Crystal & Symmetry & Case & Functional & Remark & Result & experiment \\
\hline
CaCd$_2$IrO$_6$ & #14 & - & r²SCAN & - & ΔE$_{hull}$ 17 meV/atom; cohesive energy E$_c$ 4.33 eV/atom; ρ 7.30 g/cc; DFT+SOC formation energy -1.497 eV/atom & - \\
AgZr4S8 & F-43m & - & r²SCAN & - & unscreened Drude plasma energy 2.06 eV; energy of the lowest plasmon mode 18.85 eV; interband absorption onset energy 0.36 eV; percentage of solar radiation absorbed by an opaque slab 73 %; visible light transmittance of a 10 nm film 56 %; ⟨ε$_2$^inter⟩ (800–2500 nm) 2.0 & - \\
Au$_4$CaLaZn$_2$ & #123 & - & r²SCAN & - & ⟨q$_{Bader}$⟩(Ca) 1.40 e; ⟨q$_{Bader}$⟩(La) 1.64 e; ⟨q$_{Bader}$⟩(Au) -0.90 e; ⟨q$_{Bader}$⟩(Zn) 0.27 e & - \\
CsIr$_3$Rb$_2$S$_6$ & #8 & ε$_{biax}$ = +1% in the (001) plane & PET-MAD-S 1.6+D3(BJ) (machine-learned potential) & - & average volume per atom 21.6 A^3/atom & - \\
O$_6$ScY$_3$ & #148 & missing O atom, 18f (0.03, 0.21, 0.4) & DD-RSH-CAM & further charges may be stable & zero-phonon line (ZPL) for hole capture at q = +1 4.15 eV; E$_{rel}$ (h⁺ capture at q = +1) 1.05 eV; mean phonon energy of the q → q + 1 hole-capture transition with q = +1 53 meV; lower bound on the electron–phonon coupling strength (Huang–Rhys S) for hole capture at defect charge +1 19.8; classical barrier ΔE$_b$ for non-radiative hole capture in the +1 charge state 2.27 eV; luminescence band maximum for radiative capture of a hole by the defect with charge +1 3.09 eV & - \\
Bi$_2$SSe$_2$ & #62 & missing S atom & r2SCAN+rVV10 with HSE06 band edges & - & ε(0/2+) − E$_v$ 1.18 eV; E$_c$ − ε(0/2+) 0.36 eV; ε(2-/0) − E$_v$ 1.23 eV; E$_c$ − ε(2-/0) 0.31 eV & - \\
HgCl2 & Cmc21 & - & HSE06@PBE & - & calculated direct band gap 4.208 eV & HgCl2 (Pnma): optical gap 4.45 eV (300 K, optical absorption edge) \\
2H-tungsten disulfide & - & Na dopant on a W site & r2SCAN+rVV10 with HSE06 band edges & further charges may be stable & number of unpaired electrons per defect of charge 0 1; number of unpaired electrons per defect of charge -2 1 & - \\